DFT results

Task: estimate the DFT-r2SCAN result for Zr2CrAl3 (P6_3/mmc, hexagonal).
Answer: G 89.5 GPa, Young's modulus 213 GPa, Poisson's ratio 0.19, density 4.93 g/cm^3, B 116 GPa and universal anisotropy factor AU 0.02

Task: estimate the r2SCAN+rVV10 result for La8CoIr3 (R-3m, rhombohedral).
Answer: formation energy -0.45 eV per atom

Q: What does r2SCAN with HSE06 band edges give for a sodium-site vacancy in KNaLaNbO5 (P4/nmm, tetragonal)?
A: The zero-phonon energy for electron capture at a centre of charge 0 is 3.77 eV, the dFC (electron capture, initial charge state 0) is 1.67 eV, the average phonon energy for electron capture in charge state 0 is 50 meV, the Huang–Rhys factor S (lower bound, electron capture, q = 0) is 33.6, the classical electron capture barrier ΔEb (initial charge 0) is 0.66 eV and the luminescence peak if a centre of charge 0 captures an electron radiatively is 2.10 eV.

Q: What does r2SCAN with HSE06 band edges give for an aluminum-site vacancy in ordered Ga0.25Al0.75As (P-43m, cubic) (remark: further charges may be stable)?
A: The transition level (+/3+) above Ev is 0.39 eV, the transition level (+/3+) below Ec is 1.51 eV, the transition level (-/+) above Ev is 0.63 eV, the transition level (-/+) below Ec is 1.27 eV, the triple acceptor level (3-/2-) above Ev is 1.36 eV and the triple acceptor level (3-/2-) below Ec is 0.54 eV.

Q: What does DFT-r2SCAN give for Ti2Ni2RhIrAl2 (P-4m2, tetragonal)?
A: The energy above hull (E_hull) is 8 meV per atom, the cohesive energy Ec is 5.65 eV per atom, the density is 8.66 g/cm^3 and the heat of formation with spin-orbit effects included is -0.845 eV per atom.

Task: estimate the r2SCAN+rVV10 with HSE06 band edges result for CaHCl(001) covered by GaAs(110).
Answer: valence band step from CaHCl to GaAs 1.90 eV and conduction band step from CaHCl to GaAs -1.72 eV

Task: estimate the r2SCAN+rVV10 result for a neutral barium-site vacancy in Ba2ZnAs2 (Ibam, orthorhombic) (Ba-rich conditions).
Answer: ΔEf without atomic relaxation 4.89 eV and change in total magnetization 0.0 μB

Task: estimate the DFT-r2SCAN result for Sc2HfIn (P2_1/m, monoclinic).
Answer: net magnetization 0.27 μB/atom

Task: estimate the MS-B86bl result for Mg4RhAg (P4/mmm, tetragonal) (pressure: 3 GPa).
Answer: volume 17.6 Å^3/atom

Q: What does MACE-MPA-0 (machine-learned potential) give for C15 LaRh2?
A: The lowest optical phonon frequency at Γ (imaginary shown as negative) is 76.29 1/cm.

Task: estimate the r2SCAN shifted to the HSE06 gap result for CaCuScSeS2 (Cmcm, orthorhombic).
Answer: refractive index in the long-wavelength limit 2.64, ε∞ 6.96, refractive index at 589 nm 2.90, zero-frequency electronic birefringence Δn(0) 0.154, birefringence Δn at 589 nm 0.221 and direct absorption edge (α = 1 μm⁻¹) 1.91 eV

Task: estimate the r2SCAN+U result for the (0 1 0) face of FeVO4-II (terminated by a half layer of Fe, with 2 O beneath).
Answer: surface relaxation Δz of the outer Fe atoms (relative to the slab center, outward positive) -1.23 Å

Q: What does r2SCAN+rVV10 give for Hg4MnTe4S (I-4, tetragonal)?
A: The net magnetization is 0.00 μB/atom.

Q: What does phonons at Γ and the response to a field (r2SCAN+rVV10) give for CdSbP (C2, monoclinic)?
A: The static dielectric constant used in AMSET is 21.4 and the effective polar phonon frequency in energy units is 14 meV.

Q: What does DFT-r2SCAN give for Ag2AuF8 (C2/m, monoclinic)?
A: The visible light transmittance of a 10 nm film is 59 %, the hyperbolic bandwidth is 0.65 eV and the mean imaginary part of the interband dielectric function from 800 to 2500 nm is 7.1.

Q: What does DFT-r2SCAN give for Mg8PdCu2 (C2/m, monoclinic)?
A: The intensity reflection coefficient at 450 nm is 78 %, the intensity reflection coefficient at 550 nm is 79 %, the intensity reflection coefficient at 633 nm is 79 % and the intensity reflection coefficient at 650 nm is 78 %.

Task: estimate the DFT-r2SCAN result for BaCu4F12 (Im-3m, cubic).
Answer: electric field gradient Vzz at Ba 2.81 ×10²¹ V/m², η of the EFG at Ba 0.00, absolute value of eQV_zz/h at the barium nucleus 16.0 MHz, highest Ba NQR frequency 8.01 MHz, electric field gradient Vzz at Cu -14.2 ×10²¹ V/m² and η of the EFG at Cu 0.03

Task: estimate the BEEF-vdW result for an aluminum-for-gallium substitution in ZrCu2Ga (Fm-3m, cubic) (1 of 8 replaced).
Answer: substitutional energy -0.28 eV

Task: estimate the DFT-r2SCAN result for La8NiIn3 (P6_3mc, hexagonal).
Answer: electric field gradient Vzz at Ni 0.69 ×10²¹ V/m², η of the EFG at Ni 0.00, absolute value of eQV_zz/h at the nickel nucleus 2.70 MHz, highest Ni NQR frequency 1.35 MHz, electric field gradient Vzz at In -3.29 ×10²¹ V/m² and η of the EFG at In 0.24

Experimentally, YTaO4 (P2/c) has an optical gap of 5.1 eV (at an unstated temperature, from absorption and luminescence, on a powder).
Task: estimate the DFT-HSE06 result for YTaO4 (Cmc2_1, orthorhombic) (constrained to the LaTaO4 lattice).
Answer: calculated E_gap 5.05 eV

Q: What does r2SCAN+rVV10 give for MgBe3Te4 (I-42m, tetragonal)?
A: The volume is 25.0 Å^3/atom.

Q: What does r2SCAN+rVV10 give for the (010) surface of BaZnGeSe4 (Ama2) (ending in Se over GeSe2 (out of ZnGeSe2), Zn (out of ZnGeSe2), Se and 2 Ba, from the bulk band edges)?
A: The surface ionization energy is 7.50 eV.

Task: estimate the r2SCAN+U+rVV10 result for Tl2MnBr5 (Cm, monoclinic).
Answer: absolute value of the spin moment μS at the Mn site (SOC included) 3.98 μB and total spin magnetization with SOC 4.01 μB per formula unit

Task: estimate the DFT-PBEsol result for MoSi2C3 (Cmc21).
Answer: formation energy 0.18 eV per atom